First-principles data

According to r²SCAN+U, F₄NpO₂Tl₂ in No. 12 has a site moments (Np) of 0.81 μB and a site moments (O) of -0.04 μB.
At the r²SCAN+rVV10 level, SrS₂ (strontium disulfide) in No. 140 shows a density of 3.55 g/cm³, an energy above competing phases of 3 meV/atom and a cohesive energy of 4.34 eV/atom.
According to r²SCAN+D3(BJ), a sheet of TiS2I2 in C2/m (1 layer) has a cleavage energy of 0.22 J/m2.
According to r²SCAN+rVV10, Fr₂O₂Pt in No. 139 has an energy above hull of 0.0 meV/atom, a density of 7.86 g/cm³ and a formation energy with spin-orbit coupling of -1.127 eV/atom.
At the r²SCAN+D4 level, AlInP₂ in No. 122 shows a formation energy of -0.55 eV/atom.
According to r2SCAN, a (110)-oriented surface of cubic titanium trialuminide (top layer half a layer of TiAl, then 2 Al) has a surface energy of 1.44 J/m2.
At the LDA level, Fe4Ga3Ge in P4/mmm shows a magnetic moment of 0.16 μB/atom.
According to HSE06, N incorporated on the O sublattice in calcium metagermanate perovskite in No. 62 (site 8d at 0.21 0.54 0.71) has a transition level above valence band (+1/0) of 1.35 eV, a transition level below conduction band (+1/0) of 2.53 eV, a transition level above valence band (0/-1) of 2.21 eV and a transition level below conduction band (0/-1) of 1.67 eV.
At the r2SCAN level, Nb₃STe in No. 11 shows a states at the Fermi level of 0.57 per eV per atom.
When MgMoN2 (P63/mmc) is measured, the volume is 9.68 Å³/atom (298 K, diffraction). According to SevenNet-0 (machine-learned potential), MgMoN2 in R-3m has a volume of 9.9 Å³/atom.
At the r2SCAN level, Cl₂Cu₃O₄Sr₂ in No. 139 (at 600 K) shows a cubic forces at classical thermal displacements percent of harmonic of 28, a four phonon percent of heat carrying phonons scattering of 16 and a tunnelling percent of conductivity of 18.
According to r²SCAN+rVV10 with HSE06 band edges, the RbTbS₂ (101̄4) (R3̄m)/MoSe₂ (0001) (P6₃/mmc) interface (remark: 4f levels left out) has a valence offset (film less substrate) of 0.0244 eV and a conduction offset (film less substrate) of 1.75 eV.
According to HSE06, PaPtRbSe₃ in No. 63 has a computed band gap of 1.27 eV.
According to r2SCAN, F₈Tl₂U in No. 139 has an electron density of states mass of 24 m_e, an effective density of conduction states at 300 K of 3e+21 per cm³, a distance to the next conduction band of 0.00 eV, a hole mass of 1.5 m_e, a hole density of states mass of 2.3 m_e and an effective density of valence states at 300 K of 8.8e+19 per cm³.
According to r²SCAN shifted to the HSE06 gap, B₅CuO₁₀Tm in No. 72 (remark: 4f levels left out) has an onset of direct absorption at 1 per μm of 5.60 eV, a computed onset above band gap of 1.20 eV, an onset of direct absorption at 10 per μm of 5.93 eV, a direct absorption at 589 nm of 0.00 per μm and an efficiency of an ideal solar cell 0.5 μm thick by direct absorption of 0.0 %.
At the r²SCAN+rVV10 level, AlBiCdTe in No. 160 shows an elastic constant (C11) of 73.2 GPa, an elastic constant (C12) of 30.4 GPa, an elastic constant (C13) of 26.8 GPa, an elastic constant (C33) of 83.9 GPa, an elastic constant (C44) of 16.7 GPa and an elastic constant (C14) of -6.2 GPa.